Simulation summary

compound  space group  system  functional  remark  result  observed
Rb2SiH6  Fm-3m  -  LDA  -  effective mass of electrons 0.42 mₑ  -
TaSn2SSe5  P3m1  -  LDA  doubtful: it includes the strain energy of another functional's geometry  enthalpy of formation -0.48 eV per atom  -
BaGa2Sb2  R-3m  -  r²SCAN+rVV10  -  ε_1 at 633 nm 16; imaginary part of the dielectric constant at a wavelength of 633 nm 15  -
I4/mcm Mo5Si3(101) on R-3m Sr3P2O8(0001)  -  -  r²SCAN+rVV10  -  d_min (film–substrate) 2.22 Å; interface dipole Δ 3.28 eV  -
SbSe2  C2/m  conduction-band electrons  r²SCAN + SOC  The undoped crystal's own electrons and holes change the coefficient by 10 μV/K or more up to 10¹⁸ per cm³ at 900 K, and the second set's often at heavier doping and lower temperature too. Those values hang on the gap, and on giving electrons and holes the same relaxation time. r2SCAN usually makes a gap too narrow. HSE06 gives these bands a gap of 1.14 eV  thermopower S with 1e+18 carriers/cm³ at 300 K -412 uV/K; thermopower S with 1e+19 carriers/cm³ at 300 K -221 uV/K; thermopower S with 1e+20 carriers/cm³ at 300 K -88 uV/K; thermopower S with 1e+21 carriers/cm³ at 300 K -37 uV/K  -
CuAsO3  R-3  holes  r²SCAN + SOC  The undoped crystal's own electrons and holes change the coefficient by 10 μV/K or more up to 10²¹ per cm³ at 300 K, up to 10²¹ at 600 K and up to 10²¹ at 900 K, and the second set's often at heavier doping and lower temperature too. Those values, of which some even have their sign reversed, hang on the overlap, and on giving electrons and holes the same relaxation time. r2SCAN can close a real gap. HSE06 gives these bands a gap of 0.80 eV; The holes are so heavy that they may hop rather than move in bands, which the calculation assumes  maximum power factor divided by relaxation time at 300 K 0.46 ×10¹⁰ W/(m K² s)  -
Pt2In3  P-3m1  -  v2-sregTM  -  computed band gap 0.00 eV  -
La5Ru19P12(10-10)  P-62m  LaRu3P2-terminated, with Ru beneath  r2SCAN  -  work function 3.65 eV  -
Pu2AsO2  P-3m1  -  r2SCAN  -  V/N 18.1 Å³/atom  -
R-3 MgPdF6(0001) on P41212 SiO2(101)  -  -  r²SCAN+rVV10  -  d_min (film–substrate) 1.58 Å; interface dipole Δ 0.399 eV  -
Sn3Ge5  P-43m  -  PBEsol  -  lowest q = 0 optical phonon frequency ν_opt (minus sign if imaginary) 50.10 1/cm  -
In2PbBr6  R3  -  PET-OMat-S+D3(BJ) (machine-learned potential)  -  V/N 35.7 Å³/atom  -
Sc2RhGa8  P4/mmm  -  r2SCAN  -  net magnetization 0.00 μB/atom  -
CuAl2-type iron distannide  -  -  r2SCAN  -  maximum local magnetic moment 2.50 Bohr magnetons; saturation magnetization 0.00 T; absolute DOS spin polarization at E_F 0.00 %; min(E_non-FM) − E_FM -63.4 meV per magnetic atom  ordered moment = 1.7 μB (for Fe, at 5 K)
Cu4ZrS4  I-42m  +1.6% biaxial strain in the (110) plane, other dimensions held  r2SCAN  -  lowest q = 0 optical phonon frequency ν_opt (minus sign if imaginary) 53.72 1/cm; ε_∞ (isotropic average) 7.894; mean long-wavelength refractive index 2.810  -
CoCu  R-3m  -  r2SCAN  -  D(E_F) 0.53 per eV per atom  -
Ba4P2O  I4mm  -  r²SCAN+rVV10 and r²SCAN  -  wavenumber of the most intense infrared band 93 1/cm; IR intensity of the most intense mode 1552 km/mol; sum of infrared (IR) band intensities 4993 km/mol; highest polar LO phonon frequency 324 1/cm  -
HgAsP  P1  -  r2SCAN  -  energy above the convex hull 83 meV per atom; cohesive energy (E_coh) 2.16 eV per atom; ρ_calc 7.06 g/cm^3; ΔH_f (incl. SOC) 0.076 eV per atom  -
Ba3SrFe2O9  P-3m1  -  r²SCAN+U  -  hydrostatic pressure coefficient of the energy gap 40.9 meV/GPa; computed band gap volume deformation potential -3.82 eV; computed direct band gap deformation potential ∂E_g,dir/∂ln V -1.73 eV; log-log slope of magnetic moment versus volume 0.49; bulk modulus 93.4 GPa  -
InGa3O6  P-1  -  GW (G0W0@r²SCAN)  -  computed lowest direct bandgap 4.41 eV; VBM quasiparticle weight Z 0.77; Z factor at the conduction band edge 0.84; computed E_g (with SOC) 4.37 eV; computed direct band gap with SOC 4.41 eV  (In0.25Ga0.75)2O3 (alloy): band gap = 4.55 eV (PLD film); In0.5Ga1.5O3 (alloy, monoclinic beta-Ga2O3 type (dominant), C2/m): band gap = 4.55 eV (film)
Na2Cu3Ge4O12  P-1  -  r2SCAN  -  45 component of the elastic stiffness tensor in Voigt notation 9.2 GPa; 46 component of the elastic stiffness tensor in Voigt notation -2.2 GPa; 56 component of the elastic stiffness tensor in Voigt notation -8.7 GPa  -
LaYMo2N6  Amm2  under biaxial strain of -0.75% in the (010) plane  SevenNet-0 (machine-learned potential)  -  strain energy per atom 0.690 meV per atom; mean in-plane normal stress in the tension-positive convention -1.002 GPa  -
α-calcium pentafluoroaluminate  C2/c  hole-type charge carriers  HSE06 + SOC  The holes are so heavy that they may hop rather than move in bands, which the calculation assumes  thermopower S with 1e+18 carriers/cm³ at 600 K 844 uV/K; thermopower S with 1e+19 carriers/cm³ at 600 K 646 uV/K; thermopower S with 1e+20 carriers/cm³ at 600 K 448 uV/K; thermopower S with 1e+21 carriers/cm³ at 600 K 252 uV/K  -
Sc3AgN  Imma  -  r2SCAN  -  interband ε_2 at 3 eV 9.9; interband ε_2 at 5 eV 6.8  -